Benchmark for spinel CoCr2O4 (Fd-3m)

### Band gap
| source | value | notes |
|---|---|---|
| optB88-vdW | 0.51 eV | calculated |
| rVV10 | 0.63 eV | calculated |
| GW (G0W0 from r2SCAN) | 2.69 eV | calculated |
| r²SCAN | 1.67 eV | calculated |
| vdW-DF3-opt2 | 0.34 eV | calculated |
| HSE06 | 3.85 eV | calculated |
| PBEsol | 0.25 eV | calculated |
| vdW-DF-cx | 0.34 eV | calculated |
| BLYP | 0.77 eV | calculated |
| RPBE | 0.84 eV | calculated |
| PBE+U | 2.38 eV | calculated |
| PBE0 | 4.68 eV | calculated |
| rev-vdW-DF2 | 0.37 eV | calculated |
| LDA | 0.00 eV | calculated |
| lab | 2.5 eV | single crystal, 10 K, optical conductivity onset from reflectivity |

### Highest zone-center phonon (calculated without LO-TO splitting)
| source | value | notes |
|---|---|---|
| r2SCAN+U | 686 cm⁻¹ | calculated |
| PBEsol+U | 664 cm⁻¹ | calculated |
| lab | 692 cm⁻¹ | spinel, single crystal, 10 K, Raman scattering |
| lab | 688 cm⁻¹ | at 300 K, by Raman spectroscopy |
| lab | 687.6 cm⁻¹ | single crystal, 300 K, Raman |

### Volume
| source | value | notes |
|---|---|---|
| PBE0 | 10.32 Å³/atom | calculated |
| revPBE | 10.66 Å³/atom | calculated |
| r²SCAN | 10.27 Å³/atom | calculated |
| rev-vdW-DF2 | 10.17 Å³/atom | calculated |
| LDA | 9.48 Å³/atom | calculated |
| HSE06 | 10.32 Å³/atom | calculated |
| LAK | 10.62 Å³/atom | calculated |
| PBEsol | 9.963 Å³/atom | calculated |
| r2SCAN+D4 | 10.18 Å³/atom | calculated |
| r2SCAN+U+rVV10 | 10.32 Å³/atom | calculated |
| PBE+U | 10.73 Å³/atom | calculated |
| PBE | 10.38 Å³/atom | calculated |
| r2SCAN0 | 10.23 Å³/atom | calculated |
| revTPSS | 10.3 Å³/atom | calculated |
| lab | 10.34 Å³/atom | diffraction |

### Net moment
| source | value | notes |
|---|---|---|
| vdW-DF2 | 0.429 μB/atom | calculated |
| RPBE | 0.429 μB/atom | calculated |
| rev-vdW-DF2 | 0 μB/atom | calculated |
| LDA | 0.425 μB/atom | calculated |
| revTPSS | 0.429 μB/atom | calculated |
| vdW-DF-cx | 0 μB/atom | calculated |
| PBE | 0.429 μB/atom | calculated |
| PBEsol | 0.429 μB/atom | calculated |
| LAK | 0.429 μB/atom | calculated |
| HSE06 | 0.429 μB/atom | calculated |
| HSEsol | 0.429 μB/atom | calculated |
| AM05 | 0 μB/atom | calculated |
| r²SCAN | 0.429 μB/atom | calculated |
| PBE0 | 0.429 μB/atom | calculated |
| lab | 0.0257 μB | saturation moment per atom, spinel, 0 K |
| lab | 0.01143 μB | saturation moment per atom, normal cubic spinel, single crystal, magnetometry |
| lab | 0.0114 μB/atom | the net moment of a conical spiral, on a single crystal |

### Bulk modulus
| source | value | notes |
|---|---|---|
| r2SCAN+U | 198 GPa | calculated |
| r2SCAN+rVV10 | 206 GPa | calculated |
| r²SCAN | 201 GPa | calculated |
| HSE06 | 201 GPa | calculated |
| lab | 209 GPa | powder, synchrotron XRD in diamond anvil cell |

### Heat capacity at 300 K
| source | value | notes |
|---|---|---|
| r2SCAN+U, quasi-harmonic to first order, at constant pressure, with the electrons' part, if any | 127.4 J/(K mol CoCr2O4) | calculated |
| lab | 157.22 J/(mol K) | heat capacity, 298 K |
| lab | 130.1 J/(mol K) | heat capacity, powder, 298.15 K, DSC |

### Formation energy
| source | value | notes |
|---|---|---|
| HSE06 | -2.196 eV/atom | calculated |
| LAK | -2.266 eV/atom | calculated |
| PBE | -1.653 eV/atom | calculated |
| PBE0 | -2.207 eV/atom | calculated |
| r²SCAN | -2.127 eV/atom | calculated |
| rVV10 | -1.85 eV/atom | calculated |
| BEEF-vdW | -1.729 eV/atom | calculated |
| LDA | -1.802 eV/atom | calculated |
| PBEsol | -1.654 eV/atom | calculated |
| revTPSS | -1.723 eV/atom | calculated |
| BLYP | -1.821 eV/atom | calculated |
| vdW-DF-cx | -1.72 eV/atom | calculated |
| PBE+U | -2.135 eV/atom | calculated |
| r2SCAN+D4 | -2.182 eV/atom | calculated |
| lab | -342.1 kcal/mol, or -2.119 eV/atom | formation enthalpy, 298 K |
| lab | -1430 kJ/mol, or -2.12 eV/atom | formation enthalpy, 298 K, thermochemical tables |

### Lattice constant a
| source | value | notes |
|---|---|---|
| PBE | 8.342 Å | calculated |
| PBE0 | 8.328 Å | calculated |
| BEEF-vdW | 8.417 Å | calculated |
| r²SCAN | 8.318 Å | calculated |
| LDA | 8.098 Å | calculated |
| r2SCAN+D4 | 8.292 Å | calculated |
| rev-vdW-DF2 | 8.29 Å | calculated |
| HSE06 | 8.329 Å | calculated |
| PBEsol | 8.232 Å | calculated |
| RPBE | 8.443 Å | calculated |
| revPBE | 8.42 Å | calculated |
| r2SCANh | 8.313 Å | calculated |
| r2SCAN+U | 8.351 Å | calculated |
| r2SCAN0 | 8.305 Å | calculated |
| lab | 8.34 Å | H1_1 (spinel type), diffraction |